{"formula": "ScAl7O12", "sg": "R3c", "xc": "DFT-r2SCAN", "formation energy [eV per atom]": -3.3}
{"formula": "cubic perovskite thallium magnesium fluoride", "xc": "DFT-r2SCAN", "formation energy [eV per atom]": -3.1}
{"formula": "La2Ni4AlSi3", "sg": "P-4m2", "xc": "DFT-r2SCAN", "formation energy [eV per atom]": -0.7}
{"formula": "Cs2Ag2TiS4", "sg": "P42/mcm", "xc": "r2SCAN+D3", "formation energy [eV per atom]": -1.2}
{"formula": "SrCrO4", "sg": "P21/c", "xc": "revTPSS", "formation energy [eV per atom]": -2.4, "experimental value": "formation enthalpy -1435 kJ/mol (monoclinic)"}
{"formula": "Co2AlPb2", "sg": "P-3m1", "xc": "DFT (LDA)", "formation energy [eV per atom]": 0.1}
{"formula": "ordered HgSe0.5Te0.5", "sg": "Pmmn", "xc": "DFT-r2SCAN", "formation energy [eV per atom]": -0.1}
{"formula": "strontium orthoplumbate", "sg": "Cmce", "xc": "LAK", "remark": "doubtful: it includes the strain energy of another functional's geometry", "formation energy [eV per atom]": -2.3, "experimental value": "Sr2PbO4 (Pbam): formation enthalpy -1565 kJ/mol, or -2.317 eV/atom (powder, 298.15 K, isoperibol solution calorimetry in 6M HCl)"}